DFT results

Th3P4-type La3Se4 / r2SCAN / resistivity at 300 K 350.0 μΩ cm [expt.: resistivity = 360 μΩ cm (cubic, 300 K)]
PbMnO3 in P63mc, double counting: following, bands: pbesol, kelvin: 600, wavelength: 633 / PBEsol+DMFT at 600 K with no U on the anions, paramagnetic, at long wavelengths / long-wave refractive index by DMFT 3.04
substitutional N on the Ge/Si site at the NiSi0.5Ge0.5(010)/Si0.5Ge0.5(001) interface, 0.81 × 10¹⁴ atoms per square centimeter / r2SCAN (remark: another sort of site lies lower; an idealized interface; this method failed its lab check) / segregation energy (from the interior of Si0.5Ge0.5) -1.90 eV / segregation energy (from the interior of NiSi0.5Ge0.5) -2.67 eV / shift of the electron barrier (doped less clean) -0.02 eV
Mo3Se4S2 in No. 156 / r2SCAN+SOC (remark: The undoped crystal's own electrons and holes change the coefficient by 10 μV/K or more up to 10¹⁸ per cm³ at 600 K and up to 10¹⁹ at 900 K, and the second set's often at heavier doping and lower temperature too. Those values, of which some even have their sign reversed, hang on the gap, and on giving electrons and holes the same relaxation time. r2SCAN usually makes a gap too narrow. HSE06 gives these bands a gap of 0.83 eV) / undoped conductivity over relaxation time (a, 300 K) 0.00011 ×10¹⁸ per Ω m s / undoped conductivity over relaxation time (a, 600 K) 0.048 ×10¹⁸ per Ω m s / undoped conductivity over relaxation time (a, 900 K) 0.46 ×10¹⁸ per Ω m s / undoped conductivity over relaxation time (c, 300 K) 1.3e-05 ×10¹⁸ per Ω m s / undoped conductivity over relaxation time (c, 600 K) 0.0028 ×10¹⁸ per Ω m s / undoped conductivity over relaxation time (c, 900 K) 0.022 ×10¹⁸ per Ω m s
NaEr(PO4)F in C2/m, electrons / HSE06 / highest power factor over relaxation time (300 K) 2.9 ×10¹⁰ W/(m K² s) / highest power factor over relaxation time (600 K) 8.1 ×10¹⁰ W/(m K² s) / highest power factor over relaxation time (900 K) 15 ×10¹⁰ W/(m K² s)
Al3PAsSb in P3m1 / TASK / hole mass (harmonic mean over directions) 0.325 m_e
CaHfRh in No. 129 / r2SCAN / shear modulus 18.7 GPa / Young's modulus 51.2 GPa / Poisson ratio 0.36 / density 7.26 g/cm³ / hydrostatic bulk modulus 59.2 GPa / universal anisotropy index 0.98
MnCo in Pm-3m, +1.5% uniaxial strain along [001] / PBEsol+DMFT / largest lasting moment of a d shell in the paramagnet 3.129 μB / largest instantaneous moment of a d shell 3.386 μB
RbSrTiF6 in No. 74 / r2SCAN+U / volume 17.1 Å³/atom
V4Cr in No. 87 / PBEsol (remark: without LO-TO splitting) / highest zone-center phonon 284 cm-1
Ca2AgAu3Sn4 in No. 115 / r2SCAN / colour CIELAB (L*) 73 / colour CIELAB (a*) 0.00 / colour CIELAB (b*) -4 / colour CIELAB (C*) 4
Ba2CrTeO6 in No. 225 / HSEsol / theoretical band gap 0.00 eV
La3PdZn2 in No. 123 / r2SCAN / states at the Fermi level per eV per atom of its element (La 5d) 1.07 / states at the Fermi level per eV per atom of its element (La 4f) 0.11 / states at the Fermi level per eV per atom of its element (Pd 4d) 0.13 / states at the Fermi level per eV per atom of its element (Zn 3d) 0.019
SrNi4O8 in R-3m, start: r²SCAN+U / G₀W₀@r2SCAN+U / splitting of the conduction edge between the spins by G0W0 from r2SCAN+U 0.00 eV / splitting of the valence edge between the spins by G0W0 from r2SCAN+U 0.00 eV
LaScZn in No. 129 / r2SCAN / theoretical band gap 0.00 eV
La2Ta3O8S2 in Pnnm, La vacancy, site 4g at 0.21 0.34 0, in the growth that favours it most / r2SCAN with HSE06 band edges / formation energy with Fermi level in mid gap 0.24 eV
PdPt2Se6 in P-31m / r2SCAN+rVV10 / nearest neighbours (Pt–Se) 2.51 Å / nearest neighbours (Pd–Se) 2.53 Å
YInTeS in No. 160 / r2SCAN+rVV10 shifted to the HSE06 gap / theoretical onset above band gap 1.23 eV / onset of direct absorption at 10 per μm 2.63 eV / direct absorption at 589 nm 0.00 per μm / efficiency of an ideal solar cell 0.5 μm thick by direct absorption 5.9 %
interface between Pb(111) and tetragonal zirconia-type HfO2(101) / r2SCAN+rVV10 (remark: this method failed a lab check: a work of adhesion's change between two substrates) / work of separation 0.44 J/m² / work of adhesion (at most twice the metal's surface energy) 0.44 J/m² / contact angle 93 degrees
CsSBr2 in No. 5 / r2SCAN+rVV10 / hole mass (at 5° from [10−1]) 1.2 m_e / hole mass (along b) 5.5 m_e / hole mass (at 23° from the normal to the bc plane) 6.2 m_e
SrGaSi in No. 47 / r2SCAN / volume 23.9 Å³/atom
K2AcRhO5 in No. 71 / r2SCAN / states at the Fermi level per eV per atom of its element (Rh 4d) 0.57 / states at the Fermi level per eV per atom of its element (Ac 6d) 0.031 / states at the Fermi level per eV per atom of its element (Ac 5f) 0.007 / states at the Fermi level per eV per atom of its element (O 2p) 0.12
ScTiN2 in P4/mmm / r2SCAN / shear modulus 193 GPa / Young's modulus 461 GPa
KPb(CO3)2 in No. 15 / r2SCAN / field gradient Vzz (C) 2.87 ×10²¹ V/m² / field gradient's asymmetry (C) 0.21
MgZrCu2 in No. 194 / r2SCAN / resistivity times mean free path along worst axis 16.6 ×10⁻¹⁶ Ω m²
R-3m LiRhO2(10-14) on I-4 InPS4(100) / r2SCAN+rVV10 / work of separation 0.754 J/m² / shortest distance across 2.24 Å / interface dipole -1.72 eV
HfMoAs4 in Cm / r2SCAN / electrons per atom (filled shells, As 4p) 3.4 / band centre from the Fermi level (filled shells, As 4p) -3.49 eV
CuAu-ordered CuInTe2 in P-4m2 / r2SCAN / volume 30.4 Å³/atom [expt.: CuInTe2 (I-42d): volume = 29.33 Å³/atom (diffraction)]
Hf2SSe3 in No. 10, freestanding sheet, 2 monolayers / HSE06+D3 / cleavage energy 0.25 J/m2
Nb5CN4 in No. 187 / MACE-MPA-0 (machine-learned potential) / lowest optical phonon at the zone centre (negative if imaginary) 80.04 cm⁻¹
CaTa4O11 in No. 182, mobile electrons / r2SCAN+SOC / highest power factor over relaxation time (900 K) 18 ×10¹⁰ W/(m K² s)
Rb2PbCe2S6 in C2/m / HSE06 / theoretical least direct gap 1.90 eV / theoretical band gap with spin-orbit coupling 1.74 eV / theoretical least direct gap with spin-orbit coupling 1.76 eV